Simulation summary

According to PBEsol+DMFT, NiInSn (I4/mmm) has an electronic heat capacity coefficient of 3.165 mJ/(mol K²).
At the PBEsol+DMFT level, Ni₃W (Pm3̄n) shows an electronic heat capacity coefficient of 1.624 mJ/(mol K²).
At the r2SCAN level, AgIrO₄ (P1̄) shows an energy above the ground-state hull of 58 meV per atom, a cohesion energy of 4.05 eV atom⁻¹, a total density of states (TDOS) at EF of 0.29 per eV per atom, a bare Sommerfeld coefficient of 4.08 mJ/(mol K²), a theoretical density of 8.23 g/cm³ and a formation energy per atom including spin-orbit coupling of -0.512 eV atom⁻¹.
According to PBEsol+DMFT, Ru2As3N (Pm) has an electronic heat capacity coefficient of 2.454 mJ/(mol K²).
At the PET-MAD, harmonic, at constant volume, on a structure that the potential relaxed and DFT didn't level, AlBaNiSi₂ (R3̄m) shows a harmonic vibrational heat capacity at T = 298 K using a machine-learning force field (MLFF) of 112.0 J/(mol K).
According to r2SCAN, Al₂Pt (Pnma) has an energy above the ground-state hull of 102 meV per atom, a cohesion energy of 5.15 eV atom⁻¹, a total density of states (TDOS) at EF of 0.27 per eV per atom, a bare Sommerfeld coefficient of 1.92 mJ/(mol K²), a theoretical density of 8.93 g/cm³ and a formation energy per atom including spin-orbit coupling of -0.854 eV atom⁻¹. Experimentally, Al2Pt (Fm-3m) has a formation enthalpy of -252 kJ/mol (quoted from the de Boer and Pretorius compilations). Experimentally, Al2Pt (Fm-3m) has a density of 7.963 g/cm³ (X-ray).
At the r2SCAN level, CaAg5 (F-43m) shows an energy above the ground-state hull of 12 meV per atom, a cohesion energy of 2.89 eV atom⁻¹, a total density of states (TDOS) at EF of 0.38 per eV per atom, a bare Sommerfeld coefficient of 5.34 mJ/(mol K²) and a theoretical density of 8.05 g/cm³.
According to r2SCAN+rVV10, melt-quenched amorphous Si–N–H (68 at.% Si, 12 at.% N and 20 at.% H, density 2.154 g/cm³) (remark: a learned potential made the glass) has a phonon contribution to the entropy at 300 K of 1.90 k_B per atom and a zero-point energy per atom of 101 meV per atom.